First-principles data

MoWO5 (space group I4mm) | PET-OMat-S (machine-learned potential) | volume: 18.7 A^3/atom
Be1 H3 Na1 (space group Pnma, no. 62) | HSE06 hybrid DFT | volume: 10.3 A^3/atom
Au1 C2 Li1 (space group P-6m2, no. 187) | r2SCAN meta-GGA | volume: 16.1 A^3/atom
Ag3 As2 K3 (space group R-3m, no. 166) | r2SCAN meta-GGA | volume: 27.6 A^3/atom; vs lab value: volume = 27.64 Å³/atom (diffraction)
Cu1 Mn1 O5 P1 (space group C2/c, no. 15) | r2SCAN meta-GGA | volume: 11.0 A^3/atom
Bi2AcO4I (space group P4/mmm) | r2SCAN+D4 | volume: 20.0 A^3/atom
Cl4 In1 Li1 (space group P2/c, no. 13) | r2SCAN+rVV10 | volume: 22.2 A^3/atom
cadmium telluride (CdTe) | r2SCAN+rVV10 | volume: 34.6 A^3/atom; vs lab value: volume = 34.01 Å³/atom (diffraction)
D022 titanium trialuminide (space group I4/mmm, no. 139) | EAM (force field) (remark: doubtful: it relaxed to a cell whose proportions differ from the given one's by over 8%) | volume: 16.7 A^3/atom
B1 scandium nitride, under 3 GPa | DFT (PBEsol) | volume: 11.0 A^3/atom; vs lab value: ScN (Fm-3m) at ambient pressure: volume = 10.94 Å³/atom (diffraction)
potassium triselenide (K2Se3) (space group Cmc2_1, no. 36) | r2SCAN+rVV10 | volume: 29.9 A^3/atom; vs lab value: volume = 30.89 Å³/atom (diffraction)
Be1 Li1 Sb1 (space group P4/nmm, no. 129) | rSCAN | volume: 18.2 A^3/atom; vs lab value: Be1 Li1 Sb1 (P63mc): volume = 16.78 Å³/atom (diffraction)
FeOsO4 (space group C2/m) | r2SCAN+U | volume: 10.6 A^3/atom
magnesium thioaluminate (MgAl2S4) (space group R3m, no. 160) | r2SCAN meta-GGA | volume: 18.8 A^3/atom; vs lab value: MgAl2S4 (Pnma): volume = 19.10 Å³/atom (diffraction)
Al3 C4 Hf1 Sc1 (space group P6_3mc, no. 186) | r2SCAN meta-GGA | volume: 11.8 A^3/atom
Ag1 Rh2 Ru1 (space group P3m1, no. 156) | vdW-DF2 | volume: 16.4 A^3/atom
scheelite-type SrZnF4 | r2SCAN meta-GGA | volume: 14.4 A^3/atom; vs lab value: volume = 14.42 Å³/atom (diffraction)
BaPb2P2 (space group P-3m1) | DFT (PBEsol) | volume: 29.9 A^3/atom
half-Heusler hafnium nickel tin, +1.2% equibiaxial strain in (001) | PET-OMAD-S (machine-learned potential) | volume: 18.7 A^3/atom; vs lab value: unstrained HfNiSn (F-43m): volume = 18.76 Å³/atom (diffraction)
indium(I) chloride (InCl) (space group Fm-3m, no. 225) | r2SCAN meta-GGA | volume: 32.5 A^3/atom; vs lab value: InCl (P213): volume = 29.56 Å³/atom (diffraction)
F5 Fe1 K1 Rb2 (space group P-42_1m, no. 113) | r2SCAN+U | volume: 18.2 A^3/atom
rock-salt rubidium chloride (space group Fm-3m, no. 225) | DFT-LDA | volume: 32.2 A^3/atom; vs lab value: volume = 35.60 Å³/atom (diffraction)
NaSbF6 (space group Fm-3m), -1.5% uniaxial strain along [111] | PET-OMat-S (machine-learned potential) | volume: 18.9 A^3/atom; vs lab value: unstrained NaSbF6 (Fm-3m): volume = 17.13 Å³/atom (diffraction)
Ba2SbO4 (space group I4/mmm) | r2SCAN+rVV10 | volume: 17.0 A^3/atom
stishovite (SiO2) (space group P42/mnm), +2% uniaxial strain along [100] | RPBE+D3 | volume: 8.1 A^3/atom; vs lab value: unstrained SiO2 (P42/mnm): volume = 7.79 Å³/atom (diffraction)
B2 P1 Sb1 (space group P-4m2, no. 115), under 4 GPa | rSCAN | volume: 14.1 A^3/atom
gallium arsenide (GaAs) | DFT (PBEsol) | volume: 23.0 A^3/atom; vs lab value: volume = 22.59 Å³/atom (diffraction)
Cd3 Mg1 O4 (space group Pm-3m, no. 221) | PET-MAD-S 1.6 (machine-learned potential) | volume: 12.3 A^3/atom
lithium beryllium phosphate (LiBePO4) (space group Pnn2, no. 34) | r2SCAN+rVV10 | volume: 11.1 A^3/atom
luzonite Ga3AlAs4 | GFN1-xTB (tight binding) | volume: 23.4 A^3/atom
BiCuS2 (space group Cmc21) | r2SCAN meta-GGA | volume: 22.3 A^3/atom; vs lab value: BiCuS2 (Pnma): volume = 21.85 Å³/atom (diffraction)
tantalum (Ta) (space group Im-3m, no. 229), -1.5% equibiaxial strain in (001) | optB88-vdW | volume: 18.0 A^3/atom; vs lab value: unstrained Ta (Im-3m): volume = 18.06 Å³/atom (diffraction)